We ran DFT (r2SCAN) on zircon-type LuPO<sub>4</sub> and found that its crystallographic density D<sub>x</sub> is 6.52 g/cm^3, its energy above the convex hull of competing phases is -177 meV per atom and its atomisation energy per atom is 6.44 eV/atom. In experiments on LuPO4 (I41/amd), the density is 6.53 g/cm³.
We ran DFT (r2SCAN) on La2O2Te in I4/mmm and found that its r2SCAN electronic dielectric constant is 6.17.
When GdBO<sub>3</sub> in P2<sub>1</sub>/m, no. 11 is calculated with r2SCAN+rVV10, the crystallographic density D<sub>x</sub> is 6.30 g/cm^3, the energy above the convex hull of competing phases is 54 meV per atom and the atomisation energy per atom is 7.14 eV/atom.
We ran PET-OMAD-S (machine-learned potential) on RbO<sub>3</sub>I in R3m, no. 160 and found that its volume per atom is 18 Å³/atom. When RbO3I (Pm-3m) is measured, the volume is 18.47 Å³/atom (diffraction).
We ran r2SCAN+rVV10 on LuTe in P-6m2, no. 187 (remark: the magnetic order is undecided) and found that its total magnetic moment per atom is 0.4 μB/atom.
We ran a thermal average over PBEsol's bands (fitted to HSE06's) on K2LiGaF6 in Fm-3m (carriers: electrons) and found that its m*<sub>cond</sub> (electrons, HSE06 bands) is 0.659 m0.
When Ge<sub>2</sub>Si<sub>9</sub>C in P3m1, no. 156 ((0001) biaxial strain, ε = -0.8%) is calculated with SevenNet-0 (machine-learned potential), the volume per atom is 19 Å³/atom.
When MgCaO<sub>2</sub> in R-3m, no. 166 is calculated with rigid-ion Morse (force field), the lowest optical phonon frequency at Γ (imaginary shown as negative) is 194.0 cm-1.
We ran hybrid DFT (HSE06) on Hg<sub>2</sub>Te<sub>3</sub>O<sub>8</sub> in C2/c, no. 15 and found that its calculated band gap is 4.0 eV.
We ran DFT-PBE on LiH in Fm-3m, no. 225 and found that its volume per atom is 8 Å³/atom. Experimentally, it has a volume of 8.45 Å³/atom (diffraction).
We ran hybrid DFT (HSE06) on NaMnO<sub>2</sub> in C2/c, no. 15 and found that its calculated band gap is 2.9 eV.
We ran DFT (r2SCAN) on K2AuH4 in I4/mmm and found that its crystallographic density D<sub>x</sub> is 3.44 g/cm^3, its atomisation energy per atom is 2.25 eV/atom and its Fermi-level density of states is 0.30 per eV per atom.
When PdZrF6 in R-3 is calculated with DFT-PBE, the crystallographic density D<sub>x</sub> is 3.60 g/cm^3, the energy above the convex hull of competing phases is 0 meV per atom and the atomisation energy per atom is 4.84 eV/atom.
We ran DFT (r2SCAN) on Nb<sub>5</sub>B<sub>3</sub>C in Cmcm, no. 63 and found that its energy above the convex hull of competing phases is 79 meV per atom, its atomisation energy per atom is 7.17 eV/atom and its Fermi-level density of states is 0.38 per eV per atom.
When NbWGe<sub>4</sub> in P4/mmm, no. 123 is calculated with MACE-MPA-0 (machine-learned potential), the formation energy per atom is -0.1 eV/atom.
We ran MEAM (force field) on 3C-SiC in F-43m (at 2 GPa) and found that its volume per atom is 10 Å³/atom. When SiC (F-43m) at ambient pressure is measured, the volume is 10.35 Å³/atom (diffraction).
When a sheet of GeIn2Te4 in R-3m (2 layers) is calculated with DFT (LDA), the energy of cleavage is 0.2 J/m².
We ran DFT (r2SCAN) on V<sub>3</sub>Zn<sub>2</sub>Al<sub>7</sub> in P4/mmm, no. 123 and found that its total magnetic moment per atom is 0.0 μB/atom.
When In<sub>2</sub>GaP<sub>2</sub>As in I-4m2, no. 119 is calculated with LAK (remark: doubtful: it includes the strain energy of another functional's geometry), the formation energy per atom is -0.4 eV/atom.
We ran DFT (r2SCAN) on MnP-type FeAs in Pnma and found that its highest magnetic moment on any atom is 2.02 μB, its saturation magnetisation μ_0M_s is 0.00 T, its magnitude of the spin polarization at the Fermi level is 0.0 % and its energy by which FM order is favored over the best competing order is -148 meV per magnetic atom. Experiment gives it an ordered moment of 0.5 μB (MnP type, for Fe, double-helical spin order).
When Li11Sn4 in Pm-3m is calculated with DFT-PBEsol, the formation energy per atom is -0.3 eV/atom.
We ran DFT (LDA) on Ca<sub>2</sub>Bi in I4/mmm, no. 139 and found that its volume per atom is 31 Å³/atom. As measured, Ca2Bi (I4/mmm) has a volume of 30.71 Å³/atom (diffraction).
When UAl<sub>4</sub> in Imma, no. 74 is calculated with DFT (r2SCAN), the highest magnetic moment on any atom is 2.38 μB, the saturation magnetisation μ_0M_s is 0.00 T, the magnitude of the spin polarization at the Fermi level is 0.0 % and the energy by which FM order is favored over the best competing order is -89 meV per magnetic atom.
We ran DFT (r2SCAN) on LaPt<sub>2</sub>B<sub>2</sub>C in I4/mmm, no. 139 and found that its average DOS within approximately ±0.2 eV of the Fermi level is 0.338 states/eV per atom.